{"formula": "KFe3(SO4)2(OH)6", "sg": "R-3m, no. 166", "xc": "r²SCAN+U", "ΘCW [K]": -445, "expt.": "Curie-Weiss temperature = -828 K"}
{"formula": "CsMnP4O12", "sg": "P21, no. 4", "xc": "r²SCAN+U", "ΘCW [K]": -1.2}
{"formula": "Gd2HgO4", "sg": "C2/m", "xc": "r2SCAN", "ΘCW [K]": -19}
{"formula": "vanadium(II) selenide", "sg": "P63/mmc, no. 194", "xc": "r2SCAN", "ΘCW [K]": -544, "expt.": "Curie-Weiss temperature = -2570 K (α)"}
{"formula": "Cr4RhPd", "sg": "F-43m, no. 216", "xc": "r2SCAN", "remark": "With all its spins parallel, the crystal lies 30 meV per spin above this order in r2SCAN, which is far less than in the model. So its spins don't follow the model, and none of these values can be relied on", "ΘCW [K]": -3700}
{"formula": "indium manganite", "sg": "P-1, no. 2", "xc": "r²SCAN+U", "ΘCW [K]": -30}
{"formula": "CsKCoBr4", "sg": "P21/m, no. 11", "xc": "r²SCAN+U+rVV10", "ΘCW [K]": -9.0}
{"formula": "KOsCl2F6", "sg": "Pmmn, no. 59", "xc": "r²SCAN+rVV10", "ΘCW [K]": -3.0}
{"formula": "GdInO3", "sg": "P63cm", "xc": "r2SCAN", "ΘCW [K]": -17, "expt.": "Curie-Weiss temperature = -7.41 K (from a Curie–Weiss fit, on a powder)"}
{"formula": "Zr5Fe2", "sg": "C2/c, no. 15", "xc": "r2SCAN", "ΘCW [K]": -37}
{"formula": "MnNbCl6", "sg": "C2/c, no. 15", "xc": "r²SCAN+U+rVV10", "ΘCW [K]": -9.1}
{"formula": "Co3MnS4", "sg": "P-43m", "xc": "r2SCAN", "ΘCW [K]": -1250}
{"formula": "RbMnInCl4", "sg": "P21/m, no. 11", "xc": "r²SCAN+U+rVV10", "ΘCW [K]": -4.5}
{"formula": "Ti3Co2Zn3", "sg": "P-62m", "xc": "r2SCAN", "ΘCW [K]": 129}
{"formula": "La12AlGe5", "sg": "Immm, no. 71", "xc": "r2SCAN", "ΘCW [K]": 6.2}
{"formula": "SnV2O6", "sg": "C2/m", "xc": "r2SCAN", "ΘCW [K]": 574}
{"formula": "Li3Cr2TiO6", "sg": "P-1, no. 2", "xc": "r2SCAN", "ΘCW [K]": -240}
{"formula": "CdTcO4", "sg": "C2/c, no. 15", "xc": "r2SCAN", "ΘCW [K]": -160}
{"formula": "Cu2FeInTe4", "sg": "I-4, no. 82", "xc": "r2SCAN", "ΘCW [K]": -474}
{"formula": "PbOsF7", "sg": "P-1, no. 2", "xc": "r²SCAN+rVV10", "ΘCW [K]": -7.4}
{"formula": "RuSbO4", "sg": "P2/c, no. 13", "xc": "r2SCAN", "ΘCW [K]": 47}
{"formula": "ScTaNbO6", "sg": "P42nm, no. 102", "xc": "r2SCAN", "ΘCW [K]": -10}
{"formula": "Ag2NbVS4", "sg": "P-6m2", "xc": "r2SCAN", "remark": "The state that began with all its spins parallel has lost its moments, and lies 66 meV per spin above this order in r2SCAN, which is far less than parallel spins do in the model. So its spins don't follow the model, and none of these values can be relied on", "ΘCW [K]": -1390}
{"formula": "Tutton's salt K2Fe(SO4)2·6H2O", "xc": "r²SCAN+U", "ΘCW [K]": 0.036}
{"formula": "Hf3MnAl3Ge2", "sg": "P-62m, no. 189", "xc": "r2SCAN", "remark": "The state that began with all its spins parallel has lost its moments, and lies 2.8 meV per spin above this order in r2SCAN, which is far less than parallel spins do in the model. So its spins don't follow the model, and none of these values can be relied on", "ΘCW [K]": -166}
{"formula": "L10 VIr", "sg": "P4/mmm, no. 123", "xc": "r2SCAN", "ΘCW [K]": -45}
{"formula": "K3AgMg2F9", "sg": "C2/m, no. 12", "xc": "r2SCAN", "ΘCW [K]": -11}
{"formula": "V(SO4)2", "sg": "C2/m", "xc": "r²SCAN+U+rVV10", "ΘCW [K]": -0.18}
{"formula": "Ti3SeCl7", "sg": "P3, no. 143", "xc": "r²SCAN+U+rVV10", "ΘCW [K]": 89}
{"formula": "Na2MnHf2Te6", "sg": "C2/m", "xc": "r²SCAN+rVV10", "ΘCW [K]": -25}
{"formula": "AgFe3(SO4)2(OH)6", "sg": "R-3m", "xc": "r²SCAN+U", "ΘCW [K]": -429, "expt.": "Curie-Weiss temperature = -803 K (jarosite)"}
{"formula": "Sc5Co2Zn", "sg": "I4/mcm, no. 140", "xc": "r2SCAN", "ΘCW [K]": 25}